First-principles data

crystal & space group & system & theory & volume [A^3/atom] & lab value \\
\hline
TiTa4 & I4/m & - & r²SCAN & 17.9 & - \\
hexagonal lanthanum(III) oxide & P-3m1 & +0.5% uniaxial deformation along [11-20] & GGA-PBEsol & 16.0 & unstrained La2O3 (Ia-3): volume = 18.62 Å³/atom (diffraction) \\
rock-salt ScN & Fm-3m & - & DFT-LDA & 10.9 & volume = 10.94 Å³/atom (diffraction) \\
Ti$_{2}$Cu$_{3}$Al intermetallic & P6$_{3}$/mmc & spin polarization neglected & r²SCAN & 13.8 & - \\
PrPd2In & Fm-3m & - & r²SCAN & 20.8 & - \\
ordered Rb$_{0.5}$K$_{0.5}$Br & P4/mmm & - & PBE+D4 & 39.4 & - \\
ordered MnSe$_{0.75}$S$_{0.25}$ & Pm-3m & - & r2SCAN+rVV10 & 19.0 & - \\
MgAg$_{6}$Sn intermetallic & P-6m2 & - & r²SCAN & 18.1 & - \\
gamma-molybdenum monocarbide & - & -0.5% uniaxial deformation along [0001] & r²SCAN & 10.3 & - \\
NaHF(BF$_{4}$) & P-1 & - & r²SCAN & 10.7 & - \\
RuIrGeSi & P4mm & - & r²SCAN & 13.5 & - \\
Sc$_{3}$Mg intermetallic & Pm-3m & - & GGA-PBE & 24.1 & - \\
B2 MgAu & Pm-3m & - & EAM (force field) & 19.1 & volume = 17.31 Å³/atom (diffraction) \\
ordered BeSe$_{0.5}$S$_{0.5}$ & P-4m2 & (3+3) SL & PET-OMAD-S (machine-learned potential) & 15.5 & - \\
barium silicide BaSi$_{7}$ & C2/m & - & r2SCAN+rVV10 & 19.9 & - \\
KSb$_{3}$O$_{4}$I$_{2}$ & P1 & - & r²SCAN & 24.6 & - \\
LiMgPdSi & F-43m & - & r²SCAN & 14.2 & - \\
FeBe$_{2}$ intermetallic & Fd-3m & - & GGA-PBE & 8.5 & FeBe2 (P63/mmc): volume = 8.84 Å³/atom (diffraction) \\
ordered CoAs$_{0.5}$P$_{1.5}$ & P2$_{1}$ & - & r²SCAN & 13.5 & - \\
K$_{2}$TeI$_{6}$ (potassium hexaiodotellurate(IV)) & P4$_{2}$/m & - & r2SCAN+rVV10 & 45.5 & - \\
scandium nickel arsenide ScNiAs & F-43m & - & r²SCAN & 16.2 & - \\
La$_{13}$Rh$_{4}$Sb$_{9}$Te$_{4}$ & R3 & - & GGA-PBEsol & 30.4 & - \\
beryllium hafnium oxide BeHfO$_{3}$ & Pnma & - & HSE & 8.6 & - \\
Rb$_{2}$MnCl$_{4}$ (dirubidium manganese tetrachloride) & I4/mmm & - & r2SCAN+U & 29.7 & volume = 29.40 Å³/atom (diffraction) \\